Experimental results

Q: What cell volume has been measured for NaAu2 (Fd-3m, Z = 8, diffraction)?
A: 484 Å³.

Q: What cell volume has been measured for Zr2SC (P63/mmc, Z = 2, powder XRD)?
A: 122 Å³.

Task: give the experimental result for TiRh3 (Pm-3m, Z = 1, diffraction).
Answer: cell volume 56 Å³

Task: give the experimental result for Co3O4 (H1_1 (spinel type), Fd-3m, Z = 8, diffraction).
Answer: cell volume 530 Å³

Task: give the experimental result for Mn2CoIn (F-43m, Z = 4, polycrystal, powder XRD).
Answer: cell volume 232 Å³

Task: give the experimental result for Li15Si4 (I-43d, 76 atoms per cell, 295 K, synchrotron powder XRD at ambient pressure).
Answer: cell volume 1240 Å³

Task: give the experimental result for MnSb2Te4 (R-3m, hexagonal axes, Z = 3, room-temperature powder XRD).
Answer: cell volume 638 Å³